Calculated properties

Formula & Space group & System & Method & Result & experiment \\
\hline
ordered BeTe$_{0.6}$Se$_{0.4}$ & I$\bar{4}$m2, #119 & point defect $\mathrm{N_{Se}}$ & DFT-HSE06 & charge-state transition level (0/-1) referenced to the VBM 0.11 eV; charge-state transition level (0/-1) under the CBM 2.55 eV & - \\
Ru$_{4}$TaTi$_{5}$ & P4/mmm, #123 & - & DFT-r2SCAN & spectral reflectance R(λ) at 450 nm 59 %; spectral reflectance R(λ) at 550 nm 58 %; spectral reflectance R(λ) at 633 nm 57 %; spectral reflectance R(λ) at 650 nm 57 % & - \\
BiO2 & I41/amd & - & DFT-r2SCAN & cell volume per atom 17.6 Å³ per atom & BiO2 (P21/m): volume 23.80 Å³/atom (298 K, diffraction) \\
CsBeCl3 & C2/m & - & r²SCAN + spin-orbit coupling & band gap E$_{g}$ including spin-orbit coupling (r2SCAN) 6.72 eV & - \\